When hole carriers in perovskite TiHgO3 in R-3c is calculated with r2SCAN + spin-orbit coupling, the thermopower at 600 K for a doping level of 1e+18 cm⁻³ is 741 uV/K, the thermopower at 600 K for a doping level of 1e+19 cm⁻³ is 542 uV/K, the thermopower at 600 K for a doping level of 1e+20 cm⁻³ is 346 uV/K and the thermopower at 600 K for a doping level of 1e+21 cm⁻³ is 168 uV/K. We ran DFT (r2SCAN) on Ag3IrY4 in P4/mmm and found that its small-sphere absorption in water over the 400–700 nm range is 29 μm²/μm³ and its small-sphere absorption in water over the 700–1350 nm range is 8.6 μm²/μm³. We ran r2SCAN+rVV10 on OsTl2Br6 in I4/mmm and found that its closest Os–Br contact distance is 2.45 angstrom and its closest Tl–Br contact distance is 3.56 angstrom. When AgGaO2 in I-42d is calculated with DFT (r2SCAN), the band gap pressure coefficient is -0.7 meV/GPa, the calculated dE_g/d ln V is 0.08 eV, the calculated V(∂Eg^dir/∂V) is -0.33 eV and the bulk modulus is 110 GPa. In the lab, AgGaO2 (delafossite, R-3m) shows a bulk modulus of 172 GPa (powder, high-pressure X-ray diffraction). When Pd5As in C2/m is calculated with DFT (r2SCAN), the closest Pd–As contact distance is 2.46 angstrom. We ran DFT (r2SCAN) on Ga4AuNi in P4/mmm and found that its shear modulus G is 37 GPa and its E is 99 GPa. We ran HSE06 + spin-orbit coupling on holes in Mg3Zr2TiN6 in C2/m and found that its thermopower at 600 K for a doping level of 1e+18 cm⁻³ is 673 uV/K, its thermopower at 600 K for a doping level of 1e+19 cm⁻³ is 476 uV/K, its thermopower at 600 K for a doping level of 1e+20 cm⁻³ is 288 uV/K and its thermopower at 600 K for a doping level of 1e+21 cm⁻³ is 130 uV/K. When holes in Cu2CdGeTe3Se in Cm is calculated with HSE06 + spin-orbit coupling, the peak thermoelectric power factor per relaxation time at 300 K for a thermopower magnitude of 100 μV/K or more is 4.2 ×10¹⁰ W/(m K² s), the peak thermoelectric power factor per relaxation time at 600 K for a thermopower magnitude of 100 μV/K or more is 17 ×10¹⁰ W/(m K² s) and the peak thermoelectric power factor per relaxation time at 900 K for a thermopower magnitude of 100 μV/K or more is 36 ×10¹⁰ W/(m K² s). We ran DFT (r2SCAN) on PbCa2O4 in Pbam and found that its 44 component of the elastic stiffness tensor in Voigt notation is 70.8 GPa, its 55 component of the elastic stiffness tensor in Voigt notation is 43.0 GPa and its 66 component of the elastic stiffness tensor in Voigt notation is 61.4 GPa. We ran r2SCAN + spin-orbit coupling on Ir3Rh3Mn2 in Pmmm and found that its Mn orbital magnetic moment (spin quantization axis along b) is 0.053 μB. When W3S4Te2 in Cm is calculated with r2SCAN+D3(BJ), the average volume per atom is 20.5 Å³/atom. When CoPbCaF6 in P-31c is calculated with r2SCAN+U, the formation energy is -3.00 eV atom⁻¹. We ran DFT (PBEsol) on a N_i⁰ center in ordered In0.5Al0.5N in Pmn2_1 (32-atom cell) and found that its net magnetic moment of the simulation cell (spin only) is 1 μB and its largest atomic spin magnetic moment is 0.296 μB. When Pd2PtAgB in P4/mmm is calculated with DFT (r2SCAN), the intraband plasma frequency is 2.72 eV, the rms band velocity at the Fermi level is 6.55 ×10⁵ m/s, the electrical resistivity times electron MFP is 45.6 ×10⁻¹⁶ Ω m², the min. plasma freq. is 2.34 eV, the ωp,max is 2.89 eV and the best-axis ρλ is 39.6 ×10⁻¹⁶ Ω m². We ran DFT (PBEsol) on WTlLu5O12 in P1 and found that its VRH shear modulus G is 66.34 GPa, its E_Hill is 173.6 GPa, its Voigt-Reuss-Hill Poisson ratio ν_VRH is 0.308, its longitudinal wave velocity of the polycrystalline aggregate is 4.913 km s⁻¹ and its transverse sound velocity vt of the polycrystalline aggregate is 2.586 km s⁻¹. We ran DFT (r2SCAN) on RhAg2SrF8 in P2/m and found that its RMS atomic displacement (Ag, a axis, 298 K) is 0.151 angstrom, its r.m.s. amplitude of vibration of silver parallel to the b axis at 298 K is 0.098 angstrom, its u_rms,∥c(Ag, 298 K) is 0.103 angstrom, its RMS atomic displacement (Sr, a axis, 298 K) is 0.133 angstrom, its r.m.s. amplitude of vibration of strontium parallel to the b axis at 298 K is 0.093 angstrom and its u_rms,∥c(Sr, 298 K) is 0.117 angstrom. When CdAuCa in Pnma is calculated with DFT (r2SCAN), the formation energy is -0.67 eV atom⁻¹. We ran DFT (r2SCAN) on Au2Ca in P6_3/mmc and found that its shear modulus G is 12.6 GPa, its E is 35.7 GPa, its Poisson coefficient is 0.41, its mass per unit volume is 10.6 g/cm3, its bulk modulus is 60.6 GPa and its universal anisotropy is 5.2. When amorphous Al34La6O60 is calculated with DFT (r2SCAN) (remark: a learned potential made the glass), the static dielectric constant is 10.982. When Hg4Na6Cs in P-6m2 is calculated with DFT (r2SCAN), the width of the transparency window above the lowest plasmon is 0.29 eV, the hyperbolic bandwidth is 0.00 eV, the metric chroma (C*) is 4, the CIELAB L* is 89, the colour coordinate a* is -2 and the b* color value (+ yellow, − blue) is 4. When ilmenite-type MnNiO3 in R-3 (-3% biaxial strain in the (0001) plane, other dimensions held) is calculated with r2SCAN+rVV10, the calculated energy band gap is 1.92 eV. When MnNiO3 (rhombohedral, R-3) is measured, the band gap is 2.2 eV (nanostructure, UV-visible absorption). When NaRbSe3 in Cmc2_1 is calculated with r2SCAN+rVV10, the electron DOS mass mde is 1.4 m₀, the effective density of states at the conduction band edge at 300 K is 4.2e+19 per cm³, the energy separation between the two lowest conduction bands is 0.52 eV, the hole effective mass mh* is 2.6 m₀, the hole density-of-states effective mass is 4.7 m₀ and the valence-band effective DOS at 300 K is 2.5e+20 per cm³. When NiLaSi3 in I4mm is calculated with DFT (r2SCAN), the average volume per atom is 16.9 Å³/atom. We ran r2SCAN+rVV10 on Na3PaPu2Se6 in C2/m and found that its intraband plasma frequency is 0.51 eV, its rms band velocity at the Fermi level is 0.57 ×10⁵ m/s, its electrical resistivity times electron MFP is 121 ×10⁻¹⁶ Ω m², its min. plasma freq. is 0.22 eV, its ωp,max is 0.69 eV and its best-axis ρλ is 71.9 ×10⁻¹⁶ Ω m². When CuIrSr6 in C2/m is calculated with r2SCAN+rVV10, the bulk interlayer spacing is 6.45 angstrom and the d_min (interlayer, atom to atom) is 4.38 angstrom. When Li4Mg2HgGa in P-4m2 is calculated with DFT (r2SCAN), the absorptive part of the interband relative permittivity at 3 eV is 13 and the absorptive part of the interband relative permittivity at 5 eV is 2.7. We ran r2SCAN+rVV10 on InCuP2Se6 in P-31c and found that its closest P–Se contact distance is 2.20 angstrom, its closest Cu–Se contact distance is 2.67 angstrom and its closest In–Se contact distance is 2.77 angstrom. When ZnCoO(PO4) in P-1 is calculated with r2SCAN+U, the shear modulus G is 57.9 GPa, the E is 149 GPa, the Poisson coefficient is 0.29, the mass per unit volume is 4.51 g/cm3, the bulk modulus is 113 GPa and the universal anisotropy is 0.46. We ran DFT (PBEsol) on ordered LiScS0.5Te1.5 in C2 (remark: without LO-TO splitting) and found that its top zone-centre optical mode is 331 cm^-1. We ran DFT (r2SCAN) on Pd2KP2 in C2/m and found that its Pd-4d N(EF) per eV per Pd atom is 0.21 and its P-3p N(EF) per eV per P atom is 0.35. When IrLi4N2 in P6_3/mmc is calculated with DFT (r2SCAN), the K0 is 59 GPa. We ran r2SCAN + spin-orbit coupling on electrons in ZnInGaSe4 in I-4 and found that its thermopower at 900 K for a doping level of 1e+18 cm⁻³ is -406 uV/K, its thermopower at 900 K for a doping level of 1e+19 cm⁻³ is -218 uV/K and its thermopower at 900 K for a doping level of 1e+20 cm⁻³ is -85 uV/K.